formula & symmetry & system & functional & remark & calculated E_gap [eV] & observed \\
\hline
tetragonal GeP & I4mm & (110) surface plane, 12.5 Å film & DFT-PBEsol & - & 0.0 & bulk GeP (C2/m): band gap 0.9 eV \\
trigonal Tl₂Te & P-3m1 & - & r2SCAN+rVV10 & - & 0.2 & - \\
tetragonal FrRbK₂OBr₂ & I4mm & on the lattice of FrRbK2OI2 & DFT-r2SCAN & - & 1.4 & - \\
trigonal Sr₂CuZnO₂Se₂ & P3m1 & - & DFT-HSE06 & - & 0.2 & - \\
monoclinic Pb₂GdTaO₆ & C2/m & - & DFT-r2SCAN & - & 2.4 & - \\
tetragonal TiSn₅O₁₂ & P-42₁m & - & G0W0 with spin-orbit coupling & - & 2.9 & - \\
monoclinic PNBrCl & Cm & 1 + 1 superlattice & DD-r2SCANH & - & 7.1 & - \\
orthorhombic Mg₂Hg₃SeSTe₃ & C222₁ & - & DFT-r2SCAN & - & 0.6 & - \\
cubic BaSrScAsO₆ & F-43m & - & QSGW & - & 6.7 & - \\
triclinic C₂₄H₂₀Br₂O₆ & P-1 & - & r2SCAN+rVV10 & - & 1.9 & - \\
tetragonal SrAl₂Te₄ & I422 & - & DFT-HSE06 & - & 2.1 & - \\
cubic Au₃VTe₄ & P-43m & - & TM & - & 0.6 & - \\
tetragonal BiGaO₂S & P4mm & - & PBEsol+D3(BJ) & - & 1.1 & - \\
trigonal SrCuPdF₆ & P312 & - & DFT-HSE06 & - & 4.1 & - \\
orthorhombic Ga₂PAs & Pca2₁ & - & DFT-HSE06 & - & 0.5 & Ga2PAs (alloy, F-43m): band gap 2.0 eV (300 K) \\
cubic Ba₄PoTe₃ & Pm-3m & - & B3LYP & - & 2.7 & - \\
gamma-Cu₂V₂O₇ & - & - & DFT-HSE06 & - & 3.4 & Cu2V2O7 (phase not stated): band gap 2.2 eV (sonication-assisted sol-gel synthesis) \\
triclinic C₂H₆BF₄N₅ & P-1 & - & DFT-HSE06 & - & 5.7 & - \\
tetragonal ZrTiPt₂Si₂ & P-4m2 & - & DFT (LDA) & - & 1.0 & - \\
Y2Te2Se & R-3m & - & DFT-HSE06 & - & 1.2 & - \\
tetragonal VZnGa₂ & I-4m2 & +2.4% uniaxial strain along [001] & DFT (LDA) & - & 0.0 & - \\
orthorhombic V₂ReCuAs₂ & Imma & - & DFT-HSE06 & - & 0.0 & - \\
triclinic C₈H₃₂N₄O₁₆P₄ & P-1 & - & DFT-HSE06 & - & 7.5 & - \\
Ba2OTe & P4/nmm & +3% shear strain between [001] and [100] & DFT-r2SCAN & - & 2.2 & unstrained Ba2OTe (P4/nmm): band gap 2.93 eV (single crystal, optical absorption edge) \\
tetragonal Mn₂AgSnTe₄ & I-42m & - & v2-sregTM & - & 0.0 & - \\
tetragonal CrCo₅Cu₂ & I4/mmm & - & DFT-r2SCAN & doubtful & 0.0 & - \\
Ag2HgGeS4 & Pc & - & DFT-HSE06 & - & 1.5 & - \\
orthorhombic HfMoN₂ & Pmmn & - & OFR2 & - & 0.0 & - \\
monoclinic MgAuGaSe₃ & Cm & - & HISS & - & 1.1 & - \\
triclinic SrWON₂ & P1 & - & DFT-HSE06 & - & 1.4 & - \\
cubic In₂Si₂O₇ & Fd-3m & -1% biaxial strain in the (001) plane & DFT-HSE06 & - & 3.9 & - \\
TlScP2S7 & C2 & - & r2SCAN+rVV10 & - & 2.2 & - \\